Simulation summary

anhydrous sodium sulfate [Pnma]
functional: DFT (r2SCAN)
energy of formation: -1.96 eV/atom
measured: Na2SO4 (Fddd): formation enthalpy = -1387.1 kJ/mol, or -2.0537 eV/atom (298.15 K)

magnesium bismuthate [P4_2/mnm], (213) face
functional: DFT (r2SCAN)
surface ionization energy: 6.30 eV

magnesium tin nitride [I-42d], -2% uniaxial strain along [100]
functional: DSH
theoretical smallest direct gap: 2.414 eV
measured: unstrained MgSnN2 (alloy, Fm-3m): band gap = 2.3 eV

Y3Co2Ga9 [Immm]
functional: DFT (r2SCAN)
bulk modulus: 96 GPa

CsCuAm2Se4 [Cmcm]
functional: r2SCAN+rVV10
band centre from the Fermi level (filled shells, Am 5f): -0.66 eV
electrons per atom (filled shells, Se 4p): 4.6
band centre from the Fermi level (filled shells, Se 4p): -2.64 eV

MgZnO2 [P4/nmm], (100) face, 4.5 Å film
functional: DFT (PBEsol)
surface electron affinity: 4.34 eV

Ag3B6O10I [Pnma]
functional: r2SCAN shifted to the HSE06 gap
refractive index at 589 nm (along a): 1.83
refractive index at 589 nm (along b): 1.79
refractive index at 589 nm (along c): 1.80

Na3LiCl3Br [P4/mmm]
functional: DFT (r2SCAN)
energy of formation: -2.01 eV/atom

PbO–Bi2O3–SiO2 glass (57.7 mol% PbO, 19.4 mol% Bi2O3, 22.9 mol% SiO2)
functional: r2SCAN+rVV10
remark: a learned potential made the glass; the cells have voids; this method failed its lab check; its conductivities tend to be low
Allen-Feldman thermal conductivity (600 K): 0.371 W/(m K)

lithium niobate-type zinc metagermanate, temperature: 300, bands: hse06, carriers: electrons, doping: 19
functional: perturbation theory (r2SCAN)
electronic permittivity, as AMSET was given it: 4.3

MgAg12In3 [P4/mmm]
functional: DFT (r2SCAN)
elastic constant (C11): 106 GPa
elastic constant (C12): 83.8 GPa
elastic constant (C13): 85.6 GPa
elastic constant (C33): 102 GPa
elastic constant (C44): 45.2 GPa
elastic constant (C66): 38.7 GPa

Nb2WMo [P4/mmm], (110) face, 4.5 Å film
functional: BEEF-vdW
remark: doubtful: it includes the strain energy of another functional's geometry
surface energy: 2.80 J/m2